Computed values

Calculations on RbPO3 (C2/c) with r²SCAN yield a volume of 16.3 Å³/atom. As measured, RbPO3 (P21/c) has a volume of 16.50 Å³/atom (diffraction). Calculations on AlZn3Ca2Ge4 (P-4m2) with r²SCAN yield a resistivity times mean free path along worst axis of 266 ×10⁻¹⁶ Ω m². With r2SCAN with HSE06 band edges, we obtain for nitrogen replacing oxygen (N_O) in CaO2 (C2/c) an emission width at 300 K (hole capture at charge -1) of 0.83 eV. Calculations on AlMg2Ca2ON3 (P3m1) (temperature: 300, grain: 20) with Boltzmann equation in PET-MAD, on a structure that the potential relaxed and DFT didn't yield a mean lattice thermal conductivity in grains of 20 nm at 300 K by the Boltzmann equation in a learned potential of 5.87 W/(m K). With r2SCAN+D4, we obtain for CdLiAgO2 (P3m1) (remark: doubtful: it includes the strain energy of another functional's geometry) a formation energy of -1.00 eV/atom. With r²SCAN, we obtain for AlPd6Mg (P4/mmm) a colour CIELAB (L*) of 83, a colour CIELAB (a*) of -2, a colour CIELAB (b*) of 0.00 and a colour CIELAB (C*) of 2. Calculations on GeIrO4 (Cmmm) with r²SCAN yield a largest spin moment within a sphere of 0.36 μB. Calculations on Li2Si3O7 (Pbcm) with r²SCAN yield a highest polar longitudinal frequency of 1265 cm-1. With r²SCAN, we obtain for IrRb2Te3O12 (C2/m) a net magnetic moment of 0.06 μB/atom. With r²SCAN, we obtain for HfS2O8 (Pnma) a distance to the next valence band of 0.00 eV. Calculations on Pt4MgLa2Si3 (P-4m2) with r²SCAN yield an elastic constant (C11) of 211 GPa, an elastic constant (C12) of 77.5 GPa, an elastic constant (C13) of 115 GPa, an elastic constant (C33) of 191 GPa, an elastic constant (C44) of 58.3 GPa and an elastic constant (C66) of 16.3 GPa. Calculations on RaPtPoO6 (P312) with r²SCAN yield an energy above hull of 0.0 meV/atom, a cohesive energy of 4.26 eV/atom, a density of 7.90 g/cm³ and a formation energy with spin-orbit coupling of -1.263 eV/atom. With r2SCAN+U, we obtain for ZnMg30CuO32 (P4/mmm) a formation energy of -2.93 eV/atom. With r2SCAN+rVV10, we obtain for K2NaAs (P63/mmc) a net magnetic moment of 0.00 μB/atom. Calculations on AmBi6O12 (R-3) with r²SCAN yield a net magnetic moment of 0.16 μB/atom. With r²SCAN, we obtain for ScTi2Zn3 (P4/mmm) a field gradient Vzz (Sc) of -1.28 ×10²¹ V/m², a field gradient's asymmetry (Sc) of 0.37, a quadrupole coupling size (Sc) of 6.78 MHz, a highest NQR line (Sc) of 1.43 MHz, a field gradient Vzz (Ti) of -0.57 ×10²¹ V/m² and a field gradient's asymmetry (Ti) of 0.14. Calculations on p-type transport in K4I2O9 (P63/mmc) with HSE06+SOC (remark: The holes are so heavy that they may hop rather than move in bands, which the calculation assumes) yield a Seebeck coefficient at 300 K (doping 1e+18 per cm³) of 682 μV/K, a Seebeck coefficient at 300 K (doping 1e+19 per cm³) of 484 μV/K, a Seebeck coefficient at 300 K (doping 1e+20 per cm³) of 287 μV/K and a Seebeck coefficient at 300 K (doping 1e+21 per cm³) of 96 μV/K. Calculations on PuLaS3 (Pnma) with r2SCAN shifted to the HSE06 gap yield a calculated onset above band gap of 0.12 eV, an onset of direct absorption at 10 per μm of 1.92 eV, a direct absorption at 589 nm of 9.0 per μm and an efficiency of an ideal solar cell 0.5 μm thick by direct absorption of 29.2 %. Calculations on Co2Lu4Mg3 (P2/m) with r²SCAN yield a mean distance from Lu to its 2 nearest neighbours of 2.679 Å. Calculations on Sn4In4Ba3 (Immm) with r²SCAN yield an absorption of a small sphere in water (400 to 700 nm) of 14 μm²/μm³ and an absorption of a small sphere in water (700 to 1350 nm) of 4.9 μm²/μm³. With r2SCAN+rVV10, we obtain for Nb3Tl2Br9 (C2/m) (calculated at 600 K) a lattice thermal conductivity of 0.26 W/(m K), an isotopically pure lattice thermal conductivity of 0.26 W/(m K), a lattice thermal conductivity in 100 nm grains of 0.24 W/(m K), a lattice thermal diffusivity of 0.18 mm²/s, an isochoric heat capacity of 1.43 MJ/(m³ K) and a heat capacity weighted anharmonic linewidth percent of frequency of 7.0. With HSE06, we obtain for AlLiCs2Cl6 (P-3m1) a calculated band gap of 6.24 eV. Calculations on MgHfZnIn (Pmmm) with r²SCAN yield a formation energy of -0.20 eV/atom. Calculations on a lithium–yttrium defect pair (Li_Al–Y_Al) in AlN with HSE06 (remark: the host may rearrange around Li_Al–Y_Al(+2); the host may rearrange around Li_Al–Y_Al(+1)) yield a transition level above valence band (+2/+1) of 0.07 eV and a transition level below conduction band (+2/+1) of 5.53 eV.